compound, symmetry, system, functional, remark, result, measured
ZnBiO2F, P2_1/m, -, HSE06, -, computed least direct gap 4.69 eV; computed band gap with spin-orbit coupling 4.23 eV; computed least direct gap with spin-orbit coupling 4.46 eV, -
BaSrCl2F2, P4mm, -, HSE06, -, computed least direct gap 6.88 eV; computed band gap with spin-orbit coupling 6.84 eV, -
MnBa2S3, Cmcm, -, HSE06, -, computed least direct gap 2.63 eV, -
Sr-åkermanite (distrontium magnesium disilicate), P-42_1m, -, HSE06, -, computed least direct gap 6.62 eV; computed band gap with spin-orbit coupling 6.32 eV, "optical gap = 7.29 eV (powder, 10 K, host exciton peak in synchrotron VUV excitation spectrum)"
Zn2NF (zinc nitride fluoride), I-42d, -, HSE06, -, computed least direct gap 2.44 eV; computed band gap with spin-orbit coupling 2.34 eV, Zn2NF (phase not stated): band gap = 2.8 eV
Al3FeN4, P-42m, -, HSE06, -, computed least direct gap 2.47 eV, -
BaAl2GeS6, P1, -, HSE06, -, computed least direct gap 4.00 eV; computed band gap with spin-orbit coupling 3.88 eV, -
RbScSe2O6, P6_3mc, on the r2SCAN structure, HISS, -, computed least direct gap 6.78 eV, "optical gap = 4.9 eV (298 K, UV-vis diffuse reflectance)"
ordered VI0.5Br1.5, C2/m, -, HSE06, -, computed least direct gap 3.97 eV; computed band gap with spin-orbit coupling 3.84 eV, -
NbTi2La2RbO10, P4mm, -, HSE06, -, computed least direct gap 3.42 eV; computed band gap with spin-orbit coupling 3.33 eV, -
CaTa2O6 (calcium metatantalate), Pnma, -, PBE, -, computed least direct gap 3.58 eV, -
Ta2Rb3BS11, Cc, -, r2SCAN+rVV10, -, computed least direct gap 2.16 eV; computed band gap with spin-orbit coupling 2.12 eV, -
CrDy2O6, C2/c, -, HSE06, 4f levels left out, computed least direct gap 3.05 eV, -
TaTi2O6, P4_2nm, -, HSE06, -, computed least direct gap 1.54 eV; computed band gap with spin-orbit coupling 1.50 eV, -
rock-salt magnesium selenide, -, -, HSE06, -, computed least direct gap 3.55 eV, "MgSe (zincblende, F-43m): band gap = 4.0 eV"
Ca2CdSbP, Cmc21, -, HSE06, -, computed least direct gap 1.28 eV; computed band gap with spin-orbit coupling 0.91 eV; computed least direct gap with spin-orbit coupling 1.19 eV, -
Pt2Li6O7, P-1, -, r2SCAN, -, computed least direct gap 1.74 eV; computed band gap with spin-orbit coupling 1.63 eV, -
Mo3Te2Se7Br10, P-1, -, HSE06, -, computed least direct gap 2.45 eV; computed band gap with spin-orbit coupling 2.32 eV; computed least direct gap with spin-orbit coupling 2.39 eV, -
AgCeKS3, Cmcm, -, HSE06, -, computed least direct gap 2.10 eV; computed band gap with spin-orbit coupling 1.81 eV; computed least direct gap with spin-orbit coupling 1.95 eV, -
TlRbGeS3, C2/m, -, HSE06, -, computed least direct gap 2.96 eV; computed band gap with spin-orbit coupling 2.52 eV; computed least direct gap with spin-orbit coupling 2.92 eV, -
GeTaN3, Pmn2_1, -, r2SCAN, -, computed least direct gap 2.01 eV, -
LuO4N, Aem2, -, HSE06, -, computed least direct gap 4.62 eV; computed band gap with spin-orbit coupling 4.42 eV, -
Li2GeF6 (lithium hexafluorogermanate), P4_2/mnm, -, HSE06, -, computed least direct gap 8.81 eV; computed band gap with spin-orbit coupling 8.81 eV, -
C4H11B10ClNO3Re, P1, -, r2SCAN+rVV10, -, computed least direct gap 2.79 eV; computed band gap with spin-orbit coupling 2.76 eV, -